DFT results

PBEsol+DMFT at 600 K with a fixed double counting, paramagnetic run on YFe2Ge2 [I4/mmm], double counting: fixed, kelvin: 600 finished: paramagnet's gap by DMFT = 0.0 eV, mass enhancement by DMFT = 3.4, electronic heat capacity coefficient γ by DMFT, per formula unit = 57.8 mJ/(mol K²), paramagnet's largest lasting local moment along one axis by DMFT = 1.6 μB, largest instantaneous local moment along one axis by DMFT = 2.24 μB; vs measured: YFe2Ge2 (I4/mmm): band gap = 0 eV (a metal, no gap); YFe2Ge2 (ThCr2Si2 type, I4/mmm): Sommerfeld coefficient = 100 mJ/(mol K²) (heat capacity)